First-principles data

* Ca1 K1 O4 V1 (Cmcm): r2SCAN meta-GGA energy above hull (E_hull) 0.0 meV atom⁻¹, atomization energy per atom 5.56 eV/atom, volumetric mass density 3.05 g/cm^3
* Ho1 Rb3 Sb2 Te6 (C2/m): r2SCAN+rVV10 (remark: 4f levels left out) energy above hull (E_hull) 1 meV atom⁻¹, volumetric mass density 5.38 g/cm^3, E_form (SOC) -0.937 eV/atom
* ordered Mg0.4Zn0.6Se0.2S0.8 (I-4m2): r2SCAN meta-GGA energy above hull (E_hull) 41 meV atom⁻¹, atomization energy per atom 3.41 eV/atom, volumetric mass density 3.51 g/cm^3
* K2 Nb2 O7 Pb1 (I4/mmm): r2SCAN meta-GGA energy above hull (E_hull) 30 meV atom⁻¹, atomization energy per atom 5.60 eV/atom, volumetric mass density 5.56 g/cm^3, E_form (SOC) -2.464 eV/atom
* TlYTe2O8 (C2/c): r2SCAN meta-GGA energy above hull (E_hull) 3 meV atom⁻¹, atomization energy per atom 4.46 eV/atom, volumetric mass density 7.02 g/cm^3, E_form (SOC) -1.644 eV/atom
* C15H16N2O6 (P21): r2SCAN+rVV10 energy above hull (E_hull) 296 meV atom⁻¹, atomization energy per atom 4.87 eV/atom, volumetric mass density 1.51 g/cm^3
* BaSeS2 (C2/c): r2SCAN+rVV10 energy above hull (E_hull) 90 meV atom⁻¹, atomization energy per atom 3.99 eV/atom, volumetric mass density 4.20 g/cm^3
* FeGeOTe (P212121): r2SCAN meta-GGA energy above hull (E_hull) 229 meV atom⁻¹, atomization energy per atom 3.94 eV/atom, volumetric mass density 5.46 g/cm^3, E_form (SOC) -0.525 eV/atom
* Cs1 F6 Fe1 Ga1 (Imma): r2SCAN+U energy above hull (E_hull) 0.0 meV atom⁻¹, volumetric mass density 4.41 g/cm^3
* C30H24O4P2 (P-1): r2SCAN+rVV10 energy above hull (E_hull) 178 meV atom⁻¹, atomization energy per atom 5.26 eV/atom, volumetric mass density 1.41 g/cm^3
* RbSrF3 (P4/mbm): r2SCAN meta-GGA energy above hull (E_hull) 51 meV atom⁻¹, atomization energy per atom 4.68 eV/atom, volumetric mass density 3.78 g/cm^3
* Cs2 Np1 O12 Pa3 (R-3m): r2SCAN meta-GGA energy above hull (E_hull) 27 meV atom⁻¹, atomization energy per atom 6.54 eV/atom, volumetric mass density 6.34 g/cm^3, E_form (SOC) -3.309 eV/atom
* LiPaCl6 (C2/m): r2SCAN+rVV10 energy above hull (E_hull) 0.0 meV atom⁻¹, atomization energy per atom 4.21 eV/atom, volumetric mass density 3.56 g/cm^3, E_form (SOC) -2.173 eV/atom
* Cd3 In2 S6 (R3): r2SCAN+rVV10 energy above hull (E_hull) 60 meV atom⁻¹, atomization energy per atom 3.27 eV/atom, volumetric mass density 4.46 g/cm^3
* MgTe (R3m): r2SCAN+rVV10 energy above hull (E_hull) 0.0 meV atom⁻¹, atomization energy per atom 3.19 eV/atom, volumetric mass density 3.78 g/cm^3, E_form (SOC) -1.020 eV/atom; vs measured: MgTe (P63mc): formation enthalpy = -208 kJ/mol, or -1.08 eV/atom (powder, tabulated experimental enthalpy); MgTe (phase not stated): cohesive energy = 2.86 eV per atom (heats of formation); MgTe (wurtzite, P63mc): density = 3.86 g/cm³ (calculated (X-ray) density)
* caesium tetrachloromercurate (Pnma): r2SCAN+rVV10 energy above hull (E_hull) 17 meV atom⁻¹, atomization energy per atom 2.81 eV/atom, volumetric mass density 4.19 g/cm^3, E_form (SOC) -1.729 eV/atom
* Cs2 F2 O5 U2 (C2/m): r2SCAN+U energy above hull (E_hull) 37 meV atom⁻¹, volumetric mass density 6.33 g/cm^3
* manganese bismuth selenide (C2/m): r2SCAN+rVV10 energy above hull (E_hull) 1 meV atom⁻¹, atomization energy per atom 3.34 eV/atom, volumetric mass density 7.09 g/cm^3, E_form (SOC) -0.505 eV/atom
* Bi1 Sb3 Te6 (R3m): r2SCAN+rVV10 energy above hull (E_hull) 0.0 meV atom⁻¹, atomization energy per atom 2.76 eV/atom, volumetric mass density 6.66 g/cm^3, E_form (SOC) -0.140 eV/atom
* Ga1 Na1 P2 S6 (Fdd2): r2SCAN meta-GGA energy above hull (E_hull) 4 meV atom⁻¹, atomization energy per atom 3.47 eV/atom, volumetric mass density 2.41 g/cm^3
* Fe1 O6 Sb1 Sn1 (P42nm): r2SCAN+U energy above hull (E_hull) 0.0 meV atom⁻¹, volumetric mass density 6.34 g/cm^3, E_form (SOC) -1.783 eV/atom
* RbHC4O4Cl6 (C2/c): r2SCAN+rVV10 energy above hull (E_hull) 138 meV atom⁻¹, atomization energy per atom 4.19 eV/atom, volumetric mass density 2.37 g/cm^3
* Br5 Fr1 In4 (C2/m): r2SCAN+rVV10 energy above hull (E_hull) 88 meV atom⁻¹, volumetric mass density 4.77 g/cm^3, E_form (SOC) -0.906 eV/atom
* Cl3 Gd1 La1 (C2/m): r2SCAN+rVV10 energy above hull (E_hull) 78 meV atom⁻¹, atomization energy per atom 4.71 eV/atom, volumetric mass density 4.71 g/cm^3